At the r²SCAN+rVV10 with HSE06 band edges level, P6222 NbSi2(10-11) on Pna21 BeSiN2(010) (remark: this method failed a lab check: a barrier's change between two metals on one substrate) shows an electron barrier of 3.30 eV and a hole barrier of 3.20 eV.
At the r²SCAN+U+rVV10 level, Pb2CuCl6 (P2_1/c, monoclinic) shows an energy above hull of 12 meV/atom, a density of 5.20 g/cm³ and a formation energy with spin-orbit coupling of -1.093 eV/atom.
At the r2SCAN meta-GGA level, LiTl (Pm-3m) shows a volume of 20 Å³ per atom. In the lab, LiTl (Pm-3m) shows a volume of 20.27 Å³/atom (diffraction).
According to r²SCAN+rVV10, FrH2Cl (Pmmn, orthorhombic) has a formation energy of -1.1 eV per atom.
At the r2SCAN meta-GGA level, La2TiRh4Si3 (P-4m2, tetragonal) shows a permittivity at 633 nm (ε1) of 7.3 and a permittivity at 633 nm (ε2) of 16.
At the r2SCAN meta-GGA level, HfZr2Ta2O11 (Pnma, orthorhombic) shows a calculated band gap of 2.9 eV.
At the r2SCAN meta-GGA level, Pd2RhSe4 (P-1, triclinic) shows a states at the Fermi level per eV per atom of its element (Pd 4d) of 0.47, a states at the Fermi level per eV per atom of its element (Rh 4d) of 0.52 and a states at the Fermi level per eV per atom of its element (Se 4p) of 0.44.
At the LAK level, SrC2-I ((001)-plane biaxial strain: -1.5%) shows a volume of 19 Å³ per atom. In the lab, unstrained SrC2 (I4/mmm) shows a volume of 19.09 Å³/atom (diffraction).
According to r2SCAN meta-GGA, Ca2Mg2As3 (C2/m, monoclinic) has a formation energy of -1.1 eV per atom.
According to r2SCAN meta-GGA, YZr9O20 (P1) has a net magnetic moment of 0.0 μB per atom.
At the r2SCAN meta-GGA level, Sc3MgGa (Cmcm, orthorhombic) shows an electrons per atom (filled shells, Sc 3d) of 1.9, a band centre from the Fermi level (filled shells, Sc 3d) of -1.18 eV, an electrons per atom (filled shells, Ga 4s) of 1.3, a band centre from the Fermi level (filled shells, Ga 4s) of -6.42 eV, an electrons per atom (filled shells, Ga 4p) of 3.1 and a band centre from the Fermi level (filled shells, Ga 4p) of -2.12 eV.
According to PET-MAD-S 1.6 (machine-learned potential), LiSrAs (P4/nmm, tetragonal) has a lowest optical phonon at the zone centre (negative if imaginary) of 90.02 cm⁻¹.
According to r²SCAN+rVV10, Cu2MgGeTe4 (I-42m, tetragonal) has a highest mode slope of 7.3 cm-1/GPa, a highest mode Gruneisen parameter of 1.45, a least Gruneisen parameter of modes from 50 cm-1 of -0.4 and a bulk modulus of 53 GPa.
At the r²SCAN with HSE06 band edges level, Sb on Si's site in NaSi (C2/c) (site 8f at 0.06 0.2 0.69) shows a unpaired electrons (charge +1) of 0.00, a unpaired electrons (charge 0) of 1 and a unpaired electrons (charge -1) of 0.00.
At the r2SCAN meta-GGA level, Sr2CmOsO6 (P2_1/c, monoclinic) shows a formation energy of -2.6 eV per atom.
According to r²SCAN+rVV10, Tl2P2S6 (Immm, orthorhombic) has a net magnetic moment of 0.0 μB per atom.